Computed values

| Compound | Space group | Case | Theory | Remark | Result | expt. |
|---|---|---|---|---|---|---|
| PtRhF6 | P-1, #2 | at 300 kelvin | DFT-r2SCAN | - | lattice thermal conductivity 11 W/(m K); isotopically pure lattice thermal conductivity 11 W/(m K); lattice thermal conductivity in 100 nm grains 8.1 W/(m K); lattice thermal diffusivity 4.0 mm²/s; isochoric heat capacity 2.74 MJ/(m³ K); heat capacity weighted anharmonic linewidth percent of frequency 2.3 | - |
| Hf2Pt2AlBi | I-42d | - | DFT-r2SCAN | - | gap slope with pressure 13.6 meV/GPa; computed gap slope with log volume -1.91 eV; computed least direct gap slope with log volume -1.91 eV; hydrostatic bulk modulus 141 GPa | - |
| scheelite-type LaAsO4 | - | Mg_{La} defect | r2SCAN with HSE06 band edges | - | unpaired electrons (charge +1) 0.00; unpaired electrons (charge 0) 1; unpaired electrons (charge -1) 0.00 | - |
| C20H13ClN2O3S | P-1, #2 | - | r2SCAN+rVV10 | - | computed least direct gap 2.17 eV | - |
| Mn3Si | P6_3/mmc, #194 | ++− spin pattern | DFT-HSE06 | - | computed band gap 0.00 eV | Mn3Si (Fm-3m): band gap = 0 eV (metallic, no gap) |
| Ba4RhAu2 | C2/m, #12 | - | DFT-r2SCAN | - | magnetisation 0.012 T; spin polarisation at Fermi level -5 % | - |
| a-SnO2–Al2O3–SiO2–In2O3 (55.7 mol% SnO2, 19 mol% Al2O3, 17.7 mol% SiO2, 7.6 mol% In2O3) | - | - | r2SCAN+rVV10 | a learned potential made the glass | density 5.22 g/cm³ | - |
| H4SnNCl3 | R3 | - | rVV10 | doubtful: it relaxed to a cell whose proportions differ from the given one's by over 8%; without LO-TO splitting | highest zone-center phonon frequency 3295 cm-1 | - |
| Ca2Ni4AlSi3 | P-4m2, #115 | - | DFT-r2SCAN | - | resistivity times mean free path along worst axis 18.6 ×10⁻¹⁶ Ω m² | - |
| ZnBe3MoN4 | R3m, #160 | - | DFT-r2SCAN | - | bulk modulus 240 GPa | - |
| ScTiSbO6 | P-31c, #163 | Sb_{Ti} defect | r2SCAN with HSE06 band edges | further charges may be stable | transition level above valence band (+1/0) 3.84 eV; transition level below conduction band (+1/0) 0.60 eV | - |
| ilmenite-type ZnSnO3 | - | N_{O} defect, at the allowed chemical potentials that minimize its formation energy | r2SCAN with HSE06 band edges | - | formation energy with Fermi level in mid gap 2.87 eV | - |
| HfNi4Al8 | I4/mmm, #139 | - | DFT-r2SCAN | - | volume 13.7 Å³/atom | - |
| FeSi-type PdGa (110)/rhombohedral GeTe (11-20) stack | - | - | r2SCAN+rVV10 | - | shortest distance across 2.45 Å; interface dipole -0.27 eV | - |
| MoTe2 | P-6m2 | - | r2SCAN + SOC | The undoped crystal's own electrons and holes change the coefficient by 10 μV/K or more up to 10¹⁹ per cm³ at 900 K, and the second set's often at heavier doping and lower temperature too. Those values hang on the gap, and on giving electrons and holes the same relaxation time. r2SCAN usually makes a gap too narrow. HSE06 gives these bands a gap of 1.25 eV | undoped Seebeck coefficient with scattering by density of states (600 K) 455 μV/K; undoped Seebeck coefficient with scattering by density of states (900 K) 256 μV/K | - |
| Ti3Mo2Ir | Cmmm, #65 | - | DFT-r2SCAN | - | unscreened plasma energy of free electrons 6.24 eV; least unscreened plasma energy over polarisations 5.60 eV; lowest plasmon 11.30 eV; plasmonic quality −ε1/ε2 at 633 nm 0.03; sunlight absorbed by an opaque piece 36 %; daylight through a 10 nm film 17 % | - |
| 2H-MoS2 | P63/mmc | C on S's site next to a vacancy of S | DFT-r2SCAN | - | lowest energy found relative to the nearest pair (charge -2, 4.77 Å apart) 0.57 eV | - |
| CaPdIn4 | Pmma | - | DFT-r2SCAN | - | volume 23.7 Å³/atom | - |
| SrLaNi2Sb2 | P-3m1, #164 | - | DFT-r2SCAN | - | width of hyperbolic range 0.03 eV; mean interband ε2 from 800 to 2500 nm 20 | - |
| Nb5Ag2 | I4/mmm, #139 | - | PET-OMat-S (machine-learned potential) | without LO-TO splitting | highest zone-center phonon frequency 213 cm-1 | - |
| ScPd2Ga2Sn | P-3m1, #164 | - | DFT-r2SCAN | - | states at the Fermi level per eV per atom of its element (Sc 3d) 0.73; states at the Fermi level per eV per atom of its element (Pd 4d) 0.24; states at the Fermi level per eV per atom of its element (Ga 4s) 0.072; states at the Fermi level per eV per atom of its element (Ga 4p) 0.41; states at the Fermi level per eV per atom of its element (Sn 5s) 0.10; states at the Fermi level per eV per atom of its element (Sn 5p) 0.24 | - |
| Lu2FeGa8 | P4/mmm, #123 | - | DFT-r2SCAN | - | volume 17.2 Å³/atom | - |
| cubic Y2O3 | - | Au_{i} defect | r2SCAN with HSE06 band edges | further charges may be stable | unpaired electrons (charge +4) 1; unpaired electrons (charge +3) 0.00; unpaired electrons (charge +2) 1; unpaired electrons (charge +1) 0.00; unpaired electrons (charge -1) 0.00 | - |
| Pd2Pt3Ga | C2/m, #12 | - | DFT-r2SCAN | - | computed band gap with spin-orbit coupling 0.00 eV | - |
| Cd2Zn4S3Se3 | P3m1, #156 | -0.5% (10-10) biaxial strain | DFT-HSE06 | - | lowest optical phonon at the zone centre (negative if imaginary) 28.63 cm⁻¹ | - |
| La12Ga5Sn | Immm, #71 | - | DFT-r2SCAN | - | volume 32.3 Å³/atom | - |
| 15R-ZnS | R3m, #160 | +1.2% [11-20] uniaxial strain | DFT-r2SCAN | - | volume 19.7 Å³/atom | unstrained ZnS (15-layer polytype, R3m): volume = 19.85 Å³/atom (diffraction) |
| FrNbN2 | Fd-3m, #227 | - | DFT-r2SCAN | - | volume 22.2 Å³/atom | - |
| CsTmZnSe3 | Cmcm | F on Se's site, site 8f at 0 0.38 0.56, in the growth that favours it most | r2SCAN+rVV10 with HSE06 band edges | - | formation energy with Fermi level at valence band top (charge +1) -0.23 eV; formation energy with Fermi level at valence band top (charge 0) 1.98 eV; formation energy with Fermi level at valence band top (charge -1) 3.95 eV | - |
| Sr3Al2HfO9 | P-3m1, #164 | - | DFT-r2SCAN | - | volume 11.9 Å³/atom | - |
| amorphous B59Si18N12H11 at 2.339 g/cm³ | - | - | r2SCAN+rVV10 | a learned potential made the glass | Young's modulus 219.632 GPa; mean coordination 4.883; mean bond length 1.826 Å; formation energy -0.044 eV/atom; pressure -0.698 GPa | - |
| Mg4NiRh5 | P4/mmm | - | DFT-r2SCAN | - | states at the Fermi level 0.53 per eV per atom | - |